DFT results

According to r2SCAN+rVV10, chalcopyrite MgGeAs2 has a K_0 of 61 GPa.

According to HSE06, the Mg-Y-Pt compound MgYPt2 in Fm-3m, No. 225 has a K_0 of 114 GPa.

At the r²SCAN level, the Ta-Re-Au compound Ta3Re2Au2 in I4/mmm, No. 139 shows a K_0 of 257 GPa.

According to HSE06, ZrV3Mo2N6 (zirconium vanadium molybdenum nitride) in P3m1, No. 156 has a K_0 of 348 GPa.

According to r2SCAN+rVV10, V2Si2O7 in P-1, No. 2 has a K_0 of 179 GPa.

According to r2SCAN+U, Ba3MnTi2O8 (barium manganese titanium oxide) in P-3m1, No. 164 has a K_0 of 87 GPa.

At the r²SCAN level, the Zr-V-Mo compound ZrV4Mo in F-43m, No. 216 shows a K_0 of 183 GPa.

At the r²SCAN level, the Pd-Cu-Zn compound PdCuZn4 in C2/m, No. 12 shows a K_0 of 129 GPa.

At the r2SCAN+U level, Li4Ni3Ti3Sb2O16 in Cm, No. 8 shows a K_0 of 147 GPa.

According to r2SCAN+U, Na2CrF4 (sodium chromium fluoride) in P21/c, No. 14 has a K_0 of 51 GPa.

According to GGA-PBEsol, Cs2PdS2 (cesium palladium sulfide) in Immm, No. 71 has a K_0 of 35 GPa.

According to r²SCAN, CoZr6Cl15 in Im-3m has a K_0 of 33 GPa.

According to PET-OMat-S (machine-learned potential), Sn6S5 (tin sulfide) in C2/m, No. 12 has a K_0 of 34 GPa.

According to MACE-MPA-0 (machine-learned potential), Al3S2 (aluminum sulfide) in R-3m, No. 166 has a K_0 of 40 GPa.

According to r2SCAN+U, NiIrO4 in Cmmm has a K_0 of 191 GPa.

According to PET-MAD, Reuss's bound at 300 K, on a structure that the potential relaxed and DFT didn't, zircon-type LuPO4 in I41/amd has a K_0 of 137 GPa. As measured, it has a bulk modulus of 169.3 GPa (Hill average of elastic constants measured by Brillouin scattering).

At the r2SCAN+U level, NdTiO3 (neodymium titanium oxide) in Pnma, No. 62 shows a K_0 of 182 GPa.

At the SevenNet-l3i5 (machine-learned potential) level, ScSb2Se2S2Br in C2/m shows a K_0 of 22 GPa.

According to PET-OMAD-S (machine-learned potential), GaAl3N4 (gallium aluminum nitride) in Cm, No. 8 has a K_0 of 191 GPa.

According to r²SCAN, the Sr-Ag-In compound SrAg3In in Cm, No. 8 has a K_0 of 50 GPa.

According to r²SCAN, HoCuIn in P-62m has a K_0 of 86 GPa.

According to r2SCAN+rVV10, C8H6AgN3O2 in P21/c, No. 14 has a K_0 of 18 GPa.

At the r²SCAN level, the Hf-Zn-In compound HfZn2In in P4/mmm, No. 123 shows a K_0 of 106 GPa.

At the PET-OMat-S (machine-learned potential) level, Ni3Pd3In2Sn4 in Imm2 shows a K_0 of 107 GPa.